| compound | symmetry | case | functional | remark | result | experiment |
|---|---|---|---|---|---|---|
| MgHfN₂ | Pnma | T = 300 K | r2SCAN | - | lattice thermal conductivity along the a axis 18 W m⁻¹ K⁻¹; phonon thermal conductivity along b 37 W m⁻¹ K⁻¹; c-axis lattice thermal conductivity 15 W m⁻¹ K⁻¹ | - |
| Ca₂ZrSi₄O₁₂ | P2₁/m | - | r2SCAN | - | main component Vzz of the EFG tensor at Zr -5.03 ×10²¹ V/m²; electric field gradient asymmetry η at the zirconium nucleus 0.30; magnitude of the Zr quadrupole coupling constant 21.4 MHz; highest zero-field quadrupole resonance frequency of the Zr nuclei 6.31 MHz | - |
| TcOF₃ | P2₁2₁2₁ | - | r2SCAN | - | energy above the hull (EAH) 10 meV/atom; E_coh per atom 4.48 eV per atom; mass density 4.66 g/cm^3 | - |
| γ-MgH₂ | - | uniaxial [010] strain of +1.6% | HSE06 | - | average volume per atom 9.9 Å³ per atom | unstrained MgH2 (P42/mnm): volume 10.27 Å³/atom (diffraction) |
| AlAs | - | nearest-neighbor O_As–O_As pair | r2SCAN | the host may rearrange around O_As–O_As(0) | pairing energy (positive if bound) for O_As× + O_As× → (O_As-O_As)× 1.58 eV | - |
| Na₂LiAu₃ | P6₃/mmc | - | r2SCAN | - | Au 5d electron count per atom (filled states) 9.8; barycentre of the filled part of the Au 5d band referenced to the Fermi energy -4.60 eV | - |
| Sn₂P₂Se₆ | Pc | - | r2SCAN+rVV10 | - | energy above the hull (EAH) 10 meV/atom; E_coh per atom 3.32 eV per atom; mass density 4.90 g/cm^3; formation energy per atom including spin-orbit coupling -0.290 eV per atom | Sn2P2Se6 (phase not stated): density 5.11 g/cm³ (monoclinic) |
| Li₂RaGeS₄ | I-42m | - | r2SCAN | - | magnitude of the S quadrupole coupling constant 23.6 MHz; highest zero-field quadrupole resonance frequency of the S nuclei 11.9 MHz | - |
| Sr₅Ta₄O₁₅ | P-3c1 | - | HSE06 | - | calculated energy gap 4.93 eV | Sr5Ta4O15 (hexagonal, P-3m1): band gap 4.75 eV (powder) |
| Sr₂ZnGe₂ | C2/m | - | r2SCAN | - | ε1 at 633 nm 13; optical dielectric constant (imaginary part, 633 nm) 18 | - |
| ZnCr₅S₈ | I-4m2 | - | r2SCAN | - | rms atomic displacement of zinc per Cartesian direction at 0 K 0.045 Å; rms atomic displacement of chromium per Cartesian direction at 0 K 0.043 Å; rms atomic displacement of sulfur per Cartesian direction at 0 K 0.048 Å | - |
| MnAl | P4₂/mmc | - | r2SCAN | - | mass density 4.93 g/cm^3; energy relative to competing phases 50 meV/atom; E_coh per atom 3.68 eV per atom; DOS at the Fermi level 0.47 per eV per atom | MnAl (τ (L1_0), P4/mmm): density 5.2 g/cm³ |